{"compound": "orthorhombic K1 Li1 O1", "space_group": "Pnma, No. 62", "method": "DFT-r2SCAN", "electron DOS mass mde [m_0]": 0.49, "effective DOS Nc (T = 300 K) [per cm³]": 8.5e+18, "CB1–CB2 separation [eV]": 1.92, "hole effective mass mp* [m_0]": 11, "m*_DOS,h [m_0]": 19, "NV (300 K) [per cm³]": 2.1e+21}
{"compound": "monoclinic C12H6N4O2S2", "space_group": "P21/c, No. 14", "method": "r2SCAN+rVV10", "electron DOS mass mde [m_0]": 7.6, "effective DOS Nc (T = 300 K) [per cm³]": 5.3e+20, "CB1–CB2 separation [eV]": 0.00, "hole effective mass mp* [m_0]": 2.0, "m*_DOS,h [m_0]": 4.1, "NV (300 K) [per cm³]": 2.1e+20}
{"compound": "monoclinic Ce1 Cs1 Ge1 Se4", "space_group": "P21, No. 4", "method": "r2SCAN+rVV10", "electron DOS mass mde [m_0]": 4.2, "effective DOS Nc (T = 300 K) [per cm³]": 2.2e+20, "E(next same-spin CB) − E(lowest CB) [eV]": 0.00, "energy of the opposite-spin conduction band minimum above the CBM [eV]": 0.17, "m*_DOS,h [m_0]": 13, "NV (300 K) [per cm³]": 1.2e+21}
{"compound": "Rb4Np3PuO12", "space_group": "Fmmm", "method": "DFT-r2SCAN", "electron DOS mass mde [m_0]": 6.1, "effective DOS Nc (T = 300 K) [per cm³]": 3.8e+20, "E(next same-spin CB) − E(lowest CB) [eV]": 0.00, "hole effective mass mp* [m_0]": 20, "m*_DOS,h [m_0]": 17, "NV (300 K) [per cm³]": 1.8e+21}
{"compound": "RbW3Cl9", "space_group": "P-3", "method": "r2SCAN+U", "electron DOS mass mde [m_0]": 11, "effective DOS Nc (T = 300 K) [per cm³]": 9.7e+20, "E(next same-spin CB) − E(lowest CB) [eV]": 0.33, "energy of the opposite-spin conduction band minimum above the CBM [eV]": 0.00, "hole effective mass mp* [m_0]": 6.2, "m*_DOS,h [m_0]": 4.0}
{"compound": "monoclinic Be1 La1 N3 Ti1", "space_group": "P21/m, No. 11", "method": "DFT-r2SCAN", "electron DOS mass mde [m_0]": 1.9, "effective DOS Nc (T = 300 K) [per cm³]": 6.5e+19, "CB1–CB2 separation [eV]": 0.37, "hole effective mass mp* [m_0]": 0.85, "m*_DOS,h [m_0]": 1.5, "NV (300 K) [per cm³]": 4.8e+19}
{"compound": "C10H11N3O4", "space_group": "P-1", "method": "r2SCAN+rVV10", "electron DOS mass mde [m_0]": 10, "effective DOS Nc (T = 300 K) [per cm³]": 8e+20, "CB1–CB2 separation [eV]": 0.00, "hole effective mass mp* [m_0]": 13, "m*_DOS,h [m_0]": 9.8, "NV (300 K) [per cm³]": 7.7e+20}
{"compound": "trigonal Bi1 O6 Sb1 Sr1", "space_group": "P-31c, No. 163", "method": "DFT-r2SCAN", "electron DOS mass mde [m_0]": 0.50, "effective DOS Nc (T = 300 K) [per cm³]": 9e+18, "CB1–CB2 separation [eV]": 0.46, "hole effective mass mp* [m_0]": 5.5, "m*_DOS,h [m_0]": 8.3, "NV (300 K) [per cm³]": 6e+20}
{"compound": "rhombohedral S6 Tb3 Y1", "space_group": "R-3, No. 148", "method": "r2SCAN+rVV10", "electron DOS mass mde [m_0]": 4.2, "effective DOS Nc (T = 300 K) [per cm³]": 2.1e+20, "CB1–CB2 separation [eV]": 0.00, "hole effective mass mp* [m_0]": 1.2, "m*_DOS,h [m_0]": 1.9, "NV (300 K) [per cm³]": 6.8e+19}
{"compound": "trigonal Cl6 K1 Ru1 Zn1", "space_group": "P312, No. 149", "method": "r2SCAN+rVV10", "electron DOS mass mde [m_0]": 9.5, "effective DOS Nc (T = 300 K) [per cm³]": 7.3e+20, "E(next same-spin CB) − E(lowest CB) [eV]": 0.00, "energy of the opposite-spin conduction band minimum above the CBM [eV]": 1.37, "hole effective mass mp* [m_0]": 11, "m*_DOS,h [m_0]": 6.9}
{"compound": "lishizhenite (ZnFe2(SO4)4·14H2O)", "method": "r2SCAN+U+rVV10", "electron DOS mass mde [m_0]": 28, "effective DOS Nc (T = 300 K) [per cm³]": 3.7e+21, "E(next same-spin CB) − E(lowest CB) [eV]": 0.03, "hole effective mass mp* [m_0]": 11, "m*_DOS,h [m_0]": 7.2, "NV (300 K) [per cm³]": 4.9e+20}
{"compound": "HfCrFeAl", "space_group": "F-43m", "method": "DFT-r2SCAN", "electron DOS mass mde [m_0]": 5.5, "effective DOS Nc (T = 300 K) [per cm³]": 3.2e+20, "E(next same-spin CB) − E(lowest CB) [eV]": 0.17, "energy of the opposite-spin conduction band minimum above the CBM [eV]": 0.06, "hole effective mass mp* [m_0]": 0.80, "m*_DOS,h [m_0]": 0.95}
{"compound": "rhombohedral Cs2 K1 Np3 O12", "space_group": "R-3m, No. 166", "method": "DFT-r2SCAN", "electron DOS mass mde [m_0]": 21, "effective DOS Nc (T = 300 K) [per cm³]": 2.4e+21, "CB1–CB2 separation [eV]": 0.01, "hole effective mass mp* [m_0]": 5.8, "m*_DOS,h [m_0]": 5.2, "NV (300 K) [per cm³]": 3e+20}
{"compound": "Ba3Sb2O8", "space_group": "R-3m", "method": "DFT-r2SCAN", "electron DOS mass mde [m_0]": 0.44, "effective DOS Nc (T = 300 K) [per cm³]": 7.2e+18, "CB1–CB2 separation [eV]": 0.97, "hole effective mass mp* [m_0]": 2.5, "m*_DOS,h [m_0]": 3.2, "NV (300 K) [per cm³]": 1.4e+20}
{"compound": "rhombohedral B2 Co1 O6 Sn1", "space_group": "R-3, No. 148", "method": "r2SCAN+U", "electron DOS mass mde [m_0]": 0.53, "effective DOS Nc (T = 300 K) [per cm³]": 9.8e+18, "E(next same-spin CB) − E(lowest CB) [eV]": 0.25, "energy of the opposite-spin conduction band minimum above the CBM [eV]": 0.07, "hole effective mass mp* [m_0]": 7.2, "m*_DOS,h [m_0]": 10}
{"compound": "monoclinic F5 Mn1 Sr1", "space_group": "C2/c, No. 15", "method": "r2SCAN+U", "electron DOS mass mde [m_0]": 10, "effective DOS Nc (T = 300 K) [per cm³]": 8e+20, "E(next same-spin CB) − E(lowest CB) [eV]": 1.95, "hole effective mass mp* [m_0]": 9.6, "m*_DOS,h [m_0]": 9.0, "NV (300 K) [per cm³]": 6.8e+20}
{"compound": "orthorhombic C5H5CuN4", "space_group": "Pca21, No. 29", "method": "r2SCAN+rVV10", "electron DOS mass mde [m_0]": 11, "effective DOS Nc (T = 300 K) [per cm³]": 9.1e+20, "CB1–CB2 separation [eV]": 0.00, "hole effective mass mp* [m_0]": 4.3, "m*_DOS,h [m_0]": 9.4, "NV (300 K) [per cm³]": 7.3e+20}
{"compound": "tetragonal Ag2 Br3 Na1", "space_group": "I4/mmm, No. 139", "method": "r2SCAN+rVV10", "electron DOS mass mde [m_0]": 0.25, "effective DOS Nc (T = 300 K) [per cm³]": 3.2e+18, "CB1–CB2 separation [eV]": 1.55, "hole effective mass mp* [m_0]": 0.65, "m*_DOS,h [m_0]": 4.2, "NV (300 K) [per cm³]": 2.1e+20}
{"compound": "InSb3S6", "space_group": "P21/m", "method": "r2SCAN+rVV10", "electron DOS mass mde [m_0]": 1.7, "effective DOS Nc (T = 300 K) [per cm³]": 5.3e+19, "CB1–CB2 separation [eV]": 0.17, "hole effective mass mp* [m_0]": 1.2, "m*_DOS,h [m_0]": 2.5, "NV (300 K) [per cm³]": 1e+20}
{"compound": "Cs2Dy2HfS6", "space_group": "C2/m", "method": "r2SCAN+rVV10", "electron DOS mass mde [m_0]": 0.79, "effective DOS Nc (T = 300 K) [per cm³]": 1.8e+19, "CB1–CB2 separation [eV]": 0.47, "hole effective mass mp* [m_0]": 0.86, "m*_DOS,h [m_0]": 2.1, "NV (300 K) [per cm³]": 7.4e+19}
{"compound": "CaAgSb", "space_group": "P63mc", "method": "r2SCAN+rVV10", "electron DOS mass mde [m_0]": 1.2, "effective DOS Nc (T = 300 K) [per cm³]": 3.1e+19, "CB1–CB2 separation [eV]": 0.86, "hole effective mass mp* [m_0]": 0.30, "m*_DOS,h [m_0]": 0.51, "NV (300 K) [per cm³]": 9.2e+18, "observed": "CaAgSb (Pnma): hole mass = 0.5 m_e (polycrystal, 323 K, Seebeck and Hall data)"}
{"compound": "triclinic C16H17ClN4OS", "space_group": "P-1, No. 2", "method": "r2SCAN+rVV10", "electron DOS mass mde [m_0]": 6.6, "effective DOS Nc (T = 300 K) [per cm³]": 4.3e+20, "CB1–CB2 separation [eV]": 0.01, "hole effective mass mp* [m_0]": 11, "m*_DOS,h [m_0]": 6.7, "NV (300 K) [per cm³]": 4.3e+20}
{"compound": "rhombohedral CH2CoO3", "space_group": "R-3, No. 148", "method": "r2SCAN+U+rVV10", "electron DOS mass mde [m_0]": 10, "effective DOS Nc (T = 300 K) [per cm³]": 8.3e+20, "E(next same-spin CB) − E(lowest CB) [eV]": 0.01, "energy of the opposite-spin conduction band minimum above the CBM [eV]": 0.04, "m*_DOS,h [m_0]": 22, "NV (300 K) [per cm³]": 2.6e+21}
{"compound": "tetragonal dysprosium orthoniobate", "method": "DFT-r2SCAN", "electron DOS mass mde [m_0]": 9.2, "effective DOS Nc (T = 300 K) [per cm³]": 7e+20, "CB1–CB2 separation [eV]": 0.00, "hole effective mass mp* [m_0]": 2.8, "m*_DOS,h [m_0]": 5.3, "NV (300 K) [per cm³]": 3.1e+20}
{"compound": "orthorhombic magnesium aluminum oxide", "space_group": "Imma, No. 74", "method": "DFT-r2SCAN", "electron DOS mass mde [m_0]": 0.39, "effective DOS Nc (T = 300 K) [per cm³]": 6.2e+18, "CB1–CB2 separation [eV]": 1.98, "hole effective mass mp* [m_0]": 1.9, "m*_DOS,h [m_0]": 5.0, "NV (300 K) [per cm³]": 2.8e+20}
{"compound": "monoclinic Cu1 O6 Se2 Zn1", "space_group": "P21/c, No. 14", "method": "DFT-r2SCAN", "electron DOS mass mde [m_0]": 4.7, "effective DOS Nc (T = 300 K) [per cm³]": 2.5e+20, "E(next same-spin CB) − E(lowest CB) [eV]": 0.04, "energy of the opposite-spin conduction band minimum above the CBM [eV]": 2.75, "hole effective mass mp* [m_0]": 3.5, "m*_DOS,h [m_0]": 4.5}
{"compound": "Ba2ScPuO6", "space_group": "P-1", "method": "DFT-r2SCAN", "electron DOS mass mde [m_0]": 30, "effective DOS Nc (T = 300 K) [per cm³]": 4.1e+21, "E(next same-spin CB) − E(lowest CB) [eV]": 0.40, "hole effective mass mp* [m_0]": 3.8, "m*_DOS,h [m_0]": 5.1, "NV (300 K) [per cm³]": 2.9e+20}
{"compound": "monoclinic C13H9BrN2O2", "space_group": "P21, No. 4", "method": "r2SCAN+rVV10", "electron DOS mass mde [m_0]": 5.4, "effective DOS Nc (T = 300 K) [per cm³]": 3.2e+20, "CB1–CB2 separation [eV]": 0.00, "hole effective mass mp* [m_0]": 8.4, "m*_DOS,h [m_0]": 12, "NV (300 K) [per cm³]": 1.1e+21}
{"compound": "triclinic Ag1 Cs2 F12 Fe3", "space_group": "P-1, No. 2", "method": "r2SCAN+U", "electron DOS mass mde [m_0]": 7.9, "effective DOS Nc (T = 300 K) [per cm³]": 5.5e+20, "E(next same-spin CB) − E(lowest CB) [eV]": 0.09, "energy of the opposite-spin conduction band minimum above the CBM [eV]": 0.18, "hole effective mass mp* [m_0]": 18, "m*_DOS,h [m_0]": 15}
{"compound": "cubic Cl6 Cs2 Mg1 Mn1", "space_group": "Fm-3m, No. 225", "method": "r2SCAN+U+rVV10", "electron DOS mass mde [m_0]": 0.40, "effective DOS Nc (T = 300 K) [per cm³]": 6.3e+18, "E(next same-spin CB) − E(lowest CB) [eV]": 0.18, "hole effective mass mp* [m_0]": 2.1, "m*_DOS,h [m_0]": 3.1, "NV (300 K) [per cm³]": 1.4e+20}
{"compound": "Cs5AgSb2", "space_group": "R-3m", "method": "r2SCAN+rVV10", "electron DOS mass mde [m_0]": 1.1, "effective DOS Nc (T = 300 K) [per cm³]": 2.8e+19, "CB1–CB2 separation [eV]": 0.00, "hole effective mass mp* [m_0]": 1.0, "m*_DOS,h [m_0]": 2.1, "NV (300 K) [per cm³]": 7.4e+19}
{"compound": "orthorhombic Ba1 O3 Zn2", "space_group": "Immm, No. 71", "method": "DFT-r2SCAN", "electron DOS mass mde [m_0]": 0.33, "effective DOS Nc (T = 300 K) [per cm³]": 4.7e+18, "CB1–CB2 separation [eV]": 2.03, "hole effective mass mp* [m_0]": 1.1, "m*_DOS,h [m_0]": 2.9, "NV (300 K) [per cm³]": 1.3e+20}